Formula, Symmetry, Method, Result, experiment
SiNH, "Pmn2_1, #31", r2SCAN meta-GGA, crystal density 2.08 g/cm3; formation energy ΔEcp relative to the most competing phases 23 meV atom⁻¹; cohesive energy (E_coh) 4.66 eV per atom, -
wurtzite indium(III) phosphide, -, DFT (PBEsol), crystal density 4.762 g/cm3; mean NN distance 2.544 Å; lattice parameter a 4.151 Å; cell parameter along the c axis 6.814 Å; average of the 4 shortest interatomic distances from the In site 2.546 Å, "InP (F-43m): density 4.8 g/cm³ (given as specific gravity); InP (P63mc): a = 4.142, c = 6.801 Å (nanostructure, X-ray diffraction)"